1. S$_{4}$SiSr$_{2}$ in P2$_{1}$/m: HSE06 calculated band gap 4.0 eV; vs measured: optical gap = 4.35 eV (roughly, the onset of absorption, at an unstated temperature, by diffuse reflectance, on a powder)
2. AsKLi$_{2}$ in Pmmn: r²SCAN electron Frohlich coupling 1.19, electron polaron binding 27 meV, electron polaron mass 0.33 m_e, hole Frohlich coupling 2.01, hole polaron binding 45 meV, hole polaron mass 0.93 m_e
3. FeH$_{2}$Ti$_{2}$ in I4/mmm: RPA@PBEsol (remark: doubtful: it includes the strain energy of another functional's geometry) formation energy -0.4 eV per atom
4. RbTlCuCl5 in C2/c: r2SCAN+rVV10 electron effective mass 0.49 electron masses